First-principles data

Compound; Symmetry; System; experiment; Method; Result
PuOs3B2; P6/mmm; -; -; r²SCAN; "Pu 6d partial density of states at the Fermi level per eV per Pu atom 0.27; Pu 5f partial density of states at the Fermi level per eV per Pu atom 1.23; Os 5d partial density of states at the Fermi level per eV per Os atom 0.64; B 2p partial density of states at the Fermi level per eV per B atom 0.087"
Ga2BaGe2O8; P2_1/c, #14; -; -; RPBE; electronic dielectric constant 3.02
Ca3Mg7Cu2 intermetallic; R-3m, #166; -; -; r²SCAN; "width of the photon-energy range with hyperbolic dispersion 0.00 eV; interband ε_2 averaged over 800–2500 nm 35"
LaAgGa2Al4 intermetallic; P4/mmm, #123; -; -; r²SCAN; "reflection dip wavelength λ_dip 570 nm; reflectance at the dip 51 %"
film of SrTl (110) on NbO (100); -; -; -; r2SCAN+rVV10; "work of separation per unit area 1.80 J/m²; shortest interatomic distance across the interface 2.92 Å; contact potential difference (CPD) -0.24 eV"
YbHF10B2; P2_1/m, #11; -; -; r²SCAN; magnetic moment per atom 0.07 μ_B/atom
CaO; P63/mmc; at 600 K; -; r²SCAN; "frequency at 50% cumulative lattice thermal conductivity 147 cm^-1; frequency at 90% cumulative lattice thermal conductivity 270 cm^-1"
calcium nickel rhodium antimonide Ca2Ni4RhSb3; P-4m2, #115; -; -; r²SCAN; DOS(E_F) 0.79 per eV per atom
Ca2Ni3O8; C2/m; at 600 K; -; r2SCAN+U; "a-axis phonon thermal conductivity κ_ph 6.9 W/(m K); b-axis lattice thermal conductivity 9.8 W/(m K); lattice part of the thermal conductivity along c 11 W/(m K)"
ScRu4ZnGa2 intermetallic; P4/mmm, #123; -; -; r²SCAN; "ε′(633 nm) -0.57; imaginary part of the relative permittivity at 633 nm 11"
alpha-BaHfP2O8; -; hole transport; -; r2SCAN+SOC; "peak thermoelectric power factor per relaxation time at 300 K 16 ×10¹⁰ W/(m K² s); peak thermoelectric power factor per relaxation time at 600 K 25 ×10¹⁰ W/(m K² s); peak thermoelectric power factor per relaxation time at 900 K 28 ×10¹⁰ W/(m K² s)"
langasite-type Ga2Ba3Ge4O14; -; for T = 600 K; -; r²SCAN; "cubic anharmonic force as a percentage of the harmonic force at classical thermal displacements 23; percentage of the inverse lifetime of heat-carrying phonons due to four-phonon collisions 9; percent of lattice heat conduction due to interband phonon tunneling 24"
rubidium gold bromide RbAuBr3; C2/m, #12; -; -; r2SCAN+rVV10; K_0 18 GPa
calcium bismuth oxide CaBi2O4; C2/c, #15; negative charge carriers (e⁻); -; HSE; "Seebeck coefficient S at T = 300 K and doping concentration 1e+18 cm⁻³ -502 μV K⁻¹; Seebeck coefficient S at T = 300 K and doping concentration 1e+19 cm⁻³ -308 μV K⁻¹; Seebeck coefficient S at T = 300 K and doping concentration 1e+20 cm⁻³ -151 μV K⁻¹; Seebeck coefficient S at T = 300 K and doping concentration 1e+21 cm⁻³ -52 μV K⁻¹"
zincblende SiGe; -; -1% [001] uniaxial strain; -; Tersoff (force field); atomic volume 21.2 Å³ per atom
Pd12O6BrCl11; C2, #5; -; -; r²SCAN; computed E_gap 0.98 eV
Mn4Pd5Au intermetallic; C2/m, #12; -; -; r²SCAN; modulus of the Mn atomic spin moment with SO coupling 4.15 μB
ε-Hf3N2; -; -; -; r²SCAN; "mass density 13.50 g/cm³; atomisation energy per atom 7.34 eV per atom; density of states at the Fermi level 0.251 per eV per atom"
mercury cadmium sulfide HgCdS2; Pmn2_1, #31; -; -; r2SCAN+rVV10 shifted to the HSE06 gap; "static index of refraction (electronic only) 2.55; electronic dielectric constant 6.51; refractive index n (λ = 589 nm) 2.65; long-wavelength Δn 0.023; birefringence at 589 nm 0.047; threshold energy for direct absorption of 1 per micrometer 1.29 eV"
AgScSSe; R-3m, #166; -; -; GGA-PBEsol; minimum optical phonon frequency ω_min at the Γ point (imaginary modes negative) 66.48 cm^-1
Fm-3m Ag(110) on Fm-3m AgCl(110), fit 4; -; -; -; r2SCAN+rVV10; "shortest interatomic distance across the interface 2.77 Å; interface dipole -1.19 eV"
Pd2Au2MoTe5; P-1; -; -; r2SCAN+rVV10; atomic volume 23.5 Å³ per atom
2H-tungsten disulphide; P6_3/mmc, #194; -; WS2 (single layer, P63/mmc): hole mass 0.4 m_e (monolayer, film, 110 K, ARPES); r2SCAN+rVV10; "density-of-states mass of conduction electrons 1.8 m_0; 300 K effective density of conduction-band states N_C 6.1e+19 cm^-3; energy separation between the two lowest conduction bands 0.61 eV; hole effective mass m_p* 0.67 m_0; m*_DOS,h 0.67 m_0; N_v at 300 K 1.4e+19 cm^-3"
Nb2RuSi2; P4/mbm; -; -; r²SCAN; K_0 218 GPa
Ca7Bi3N2; I4/mmm; -; -; r2SCAN+rVV10; atomic volume 25.2 Å³ per atom
strontium chromium oxide Sr2Cr3O8; P-1, #2; for T = 300 K; -; r2SCAN+U; "a-axis phonon thermal conductivity κ_ph 8.4 W/(m K); b-axis lattice thermal conductivity 7.1 W/(m K); lattice part of the thermal conductivity along c 7.2 W/(m K)"
scandium gallium nitride ScGaN2; P2/m, #10; ε_biax = -2.4% in the (100) plane; -; GGA-PBEsol; computed lowest direct bandgap 1.267 eV
CuRb2ICl3; Aea2, #41; -; -; r2SCAN+U+rVV10; "electric field gradient V_zz at Cu -10.4 ×10²¹ V/m²; EFG asymmetry parameter η at the Cu site 0.03; modulus of the copper nuclear quadrupole coupling e²Qq/h 55.2 MHz; highest ν_NQR(Cu) 27.6 MHz; electric field gradient V_zz at I 38.7 ×10²¹ V/m²; EFG asymmetry parameter η at the I site 0.14"
CaBa2SeO6; Fm-3m, #225; -; -; r²SCAN; "rms atomic displacement of barium per Cartesian direction at 298 K 0.075 Å; rms atomic displacement of calcium per Cartesian direction at 298 K 0.068 Å; rms atomic displacement of selenium per Cartesian direction at 298 K 0.054 Å; rms atomic displacement of oxygen per Cartesian direction at 298 K 0.084 Å"
CaSi3S2; R-3m, #166; -; -; r²SCAN; ΔH_f -0.95 eV per atom
BiCa4NTe; Cmcm, #63; for T = 300 K; -; r2SCAN+rVV10; "cubic anharmonic force as a percentage of the harmonic force at classical thermal displacements 16; percentage of the inverse lifetime of heat-carrying phonons due to four-phonon collisions 6; percent of lattice heat conduction due to interband phonon tunneling 5"
C7H11NO5; P-1, #2; -; -; r2SCAN+rVV10; "nitrogen 2p occupation number per atom 2.9; VBM-referenced center of mass of the occupied N 2p partial DOS -6.54 eV"